First-principles data

* Bi1 Se3 Si2 Y6 (C2/m): r2SCAN+rVV10 plasma frequency 3.01 eV, rms Fermi velocity 6.83 ×10⁵ m/s, resistivity times mean free path 38.2 ×10⁻¹⁶ Ω m², lowest plasma frequency 2.61 eV, highest plasma frequency 3.37 eV, resistivity times mean free path along best axis 31.9 ×10⁻¹⁶ Ω m²
* F6 In2 Si1 (Fm-3m): r2SCAN calculated band gap 4.09 eV
* Cs2MnGeBr6 (Fm-3m): r2SCAN+U+rVV10 distance to the next valence band of its spin 0.33 eV
* Heusler Fe<sub>2</sub>MnSi: r2SCAN permittivity at 633 nm (ε1) 12, permittivity at 633 nm (ε2) 21
* Pd<sub>5</sub>B<sub>2</sub>/6H-SiC(000-1) metal-semiconductor junction: r2SCAN with HSE06 band edges (remark: this method failed its lab check) electron barrier 1.07 eV, hole barrier 1.84 eV
* Pd3V2S8 (Pbam): r2SCAN + spin-orbit coupling valence spin splitting 0.00 meV, valence spin splitting coefficient α 0.00 eV Å, conduction spin splitting 0.00 meV, conduction spin splitting coefficient α 0.00 eV Å
* Ag4 Sb3 Te8 (C2/m): r2SCAN+rVV10 resistivity times mean free path along worst axis 29.6 ×10⁻¹⁶ Ω m²
* CaMoO3 (Pnma): HSE06 calculated least direct gap 1.39 eV, density 5.17 g/cm³, energy above competing phases 27 meV/atom [observed: density 5.171 g/cm³ (perovskite type, X-ray cell volume)]
* IrF<sub>3</sub>(01-12)/rhombohedral Al<sub>2</sub>O<sub>3</sub>(01-12) interface, fit 2: r2SCAN+rVV10 work of separation 1.85 J/m², shortest distance across 1.72 Å, interface dipole 2.52 eV
* Ag1 Cs2 S4 V1 (Fddd): r2SCAN+rVV10 volume 30.3 Å³ per atom [observed: volume 30.87 Å³/atom (diffraction)]
* ScTi3N2 (P63/mmc), (10-13) surface: r2SCAN surface energy 2.10 J/m²
* O9 P3 W1 (Cc), at a temperature of 300 K: r2SCAN+U frequency below which heat is carried in 100 nm grains (90%) 425 cm-1
* O6 Pb1 Ru2 (P-31m): r2SCAN shifted to the HSE06 gap calculated onset above band gap 0.36 eV, onset of direct absorption at 10 per μm 1.80 eV, direct absorption at 589 nm 44 per μm, efficiency of an ideal solar cell 0.5 μm thick by direct absorption 21.8 %
* Sr2Rh4Bi3 (Cmce): r2SCAN width of hyperbolic range 0.00 eV, mean interband ε2 from 800 to 2500 nm 41
* Co2 Pd1 Pt1 (P4/mmm): PBEsol+DMFT largest lasting moment of a d shell in the paramagnet 1.840 μB, largest instantaneous moment of a d shell 1.962 μB
* As1 Ge1 Zr2 (R-3m): r2SCAN resistivity times mean free path along worst axis 14.3 ×10⁻¹⁶ Ω m²
* ε-TaN (P-62m), (0001) plane strained biaxially by +1.6%, remaining dimensions unchanged: PBEsol lowest optical phonon at the zone centre (negative if imaginary) 144.1 cm⁻¹
* YPt2Si2 (P4/nmm): r2SCAN highest phonon frequency 397 cm-1, mean phonon frequency 192 cm-1, Debye temperature of the mean phonon frequency 368 K, widest phonon gap 127 cm-1, zero point energy 35.6 meV/atom, isochoric specific heat at 298 K 0.213 J/(g K)
* AlB2-type ScB<sub>2</sub> (P6/mmm): r2SCAN, at 300 K with vibrations volume at 300 K with vibrations by r2SCAN 10.17 Å³ per atom [observed: volume 10.08 Å³/atom (diffraction)]
* Ca1 F1 (P4/nmm): r2SCAN+rVV10 bulk modulus 42 GPa
* Cd2MnTe3 (P63mc): r2SCAN (remark: not the ground state) lowest optical phonon at the zone centre (negative if imaginary) 18.45 cm⁻¹
* Ca2Ge0.625Si0.375O4 (Pnma), random alloy: r2SCAN mean nearest neighbour distances (Ge–O) 1.77 Å, mean nearest neighbour distances (Si–O) 1.65 Å
* Hf1 N1 Ti1 (P3m1), C<sub>N</sub>, 1/9 substitution: r2SCAN-L density of states within about 0.4 eV of the Fermi level 0.738 states/eV per atom
* NbV2Sn (P4/mmm): r2SCAN + spin-orbit coupling orbital moments (spins along c, V) -0.026 μB, orbital moments (spins along a, V) -0.027 μB